formula  space group  case  functional  remark  result  observed
RbW2SbO8  Cc  -  r²SCAN+rVV10  -  change of the mean refractive index with pressure 45.88 10⁻³ per GPa; largest stress-optic coefficient 16.09 per TPa; largest acousto-optic figure of merit for longitudinal sound 147.8 10⁻¹⁵ s³/kg; largest Brillouin figure n⁷p²/ρv 2810.9 10⁻⁹ m² s/kg  -
cubic CaIn3  Pm-3m  wavelength: 532, thickness: 10  r²SCAN, from the optical spectrum  -  plasma energy of the free electrons 7.37 eV  -
monoclinic Tl2La2SnTe5  Cm  -  r²SCAN+rVV10  -  volume 36.1 Å³ per atom  -
orthorhombic LuYO2Br2  Pmma  -  r²SCAN  -  density 6.08 g/cm³; energy above competing phases 9 meV/atom; cohesive energy 5.98 eV/atom  -
tetragonal TlLa5Te8  I-4  temperature: 300  Boltzmann equation in PET-MAD, on a structure that the potential relaxed and DFT didn't  -  mean lattice thermal conductivity at 300 K by the Boltzmann equation in a learned potential 0.73 W/(m K); lattice thermal conductivity in its best direction at 300 K by the Boltzmann equation in a learned potential 0.77 W/(m K); lattice thermal conductivity in its worst direction at 300 K by the Boltzmann equation in a learned potential 0.72 W/(m K); ratio of the best direction's lattice thermal conductivity to the worst's at 300 K by the Boltzmann equation in a learned potential 1.07; mean lattice thermal conductivity with one isotope of each element at 300 K by the Boltzmann equation in a learned potential 0.74 W/(m K); mean width of the phonons, as a share of their frequency, at 300 K by the Boltzmann equation in a learned potential 2.0 %  -
tetragonal Pb2HfTiO6  P4/mmm  -  r²SCAN  -  formation energy -2.61 eV per atom  -
zinc-blende SiGe  F-43m  -  r²SCAN  -  calculated band gap 0.77 eV  Si0.5Ge0.5 (alloy, amorphous): optical gap 1.43 eV (film, hydrogenated a-Si,Ge:H, about 50 at.% Ge, magnetron sputtered, Tauc plot)
orthorhombic FeOBr (iron oxybromide)  Pmmn  -  r²SCAN+rVV10  -  net magnetic moment 0.00 μB per atom  -
tetragonal Ir2MnAl  P4/mmm  double counting: fixed, kelvin: 600  PBEsol+DMFT at 600 K with a fixed double counting  -  magnetic ions' share of the states at the poorer edge of the gap by DMFT, taken as 0 if there is no gap or a wide band sets it 0.0 %  -
tetragonal W3P  I-42m  -  GGA-PBE  -  density 16.35 g/cm³; energy above competing phases 77 meV/atom; cohesive energy 7.30 eV/atom; states at Fermi level 0.60 per eV per atom  -
cubic ZnCNi3  Pm-3m  -  GGA-PBEsol  -  calculated band gap 0.00 eV  -
cubic cadmium telluride  F-43m  -  GGA-PBEsol  -  lattice constant a 6.470 Å; density 5.887 g/cm³; mean distance to the nearest neighbour 2.801 Å; shortest distance from Te to its first shell of neighbours 2.801 Å; longest distance from Te to its first shell of neighbours 2.801 Å  a = 6.48 Å (zincblende, 300 K), density 5.86 g/cm³ (cubic)
orthorhombic ZrTi3O8  C222  sheared by +2.4% between the [100] and [010] axes  HSE  doubtful: the cells may differ in a second way, such as a distortion that only some of them made, so their differences needn't come from the stated change  calculated smallest direct gap 3.782 eV  -
WC-type tantalum carbide  P-6m2  -  GGA-PBEsol  -  elastic constant C13 150.9 GPa; elastic constant C33 785.0 GPa; elastic constant C44 86.02 GPa; Poisson's ratio (Hill average) 0.297; longitudinal speed of sound in a polycrystal 5.982 km/s; transverse speed of sound in a polycrystal 3.212 km/s  TaC (Fm-3m): Poisson's ratio 0.24 (experiment of Brown et al. 1966)
Ti2CuAl  Pmm2  on the lattice of Ru2CuAl  r²SCAN  -  density of states within about 0.2 eV of the Fermi level 1.095 states/eV per atom; mean Fermi velocity 2.402 10⁵ m/s; Drude plasma energy (mean over directions) 4.094 eV; resistivity times mean free path, ρλ (mean over directions) 8.977 10⁻¹⁶ Ω m²  -
orthorhombic CsNaMnF5  Amm2  -  r²SCAN+U  -  largest atomic moment 3.28 μB; magnetisation 0.00 T; lead of parallel spins over the best other order -39 meV per magnetic atom  -
ZrTaC2  P4/mmm  -  GGA-PBEsol  -  elastic Debye temperature 650.8 K  -
LaIrSi3  I4mm  -  GGA-PBEsol  -  density 7.76 g/cm³; states at Fermi level 0.32 per eV per atom  -
tetragonal DyTl2In  P4/mmm  -  r²SCAN  4f moments left out  net magnetic moment 0.00 μB per atom  -
InGaS2  -  free-standing 2D crystal, 2L, θ = 180°, S atop Ga  PET-MAD-S 1.6+D3(BJ) (machine-learned potential)  -  binding energy of the two layers 0.306 J/m²  -
AuSbSe  Cm  -  r²SCAN+D4  -  density 9.34 g/cm³; states at Fermi level 0.26 per eV per atom  -
Sc2BC2  I4/mmm  -  r²SCAN  -  root-mean-square Fermi velocity 4.49 10⁵ m/s  -
orthorhombic KCuZnF6  Imma  -  r²SCAN  -  net magnetic moment 0.00 μB per atom  -
tetragonal YSc2Fe6  I4_1/amd  -  r²SCAN  -  density 6.21 g/cm³; energy above competing phases 31 meV/atom; cohesive energy 4.55 eV/atom; states at Fermi level 0.91 per eV per atom  -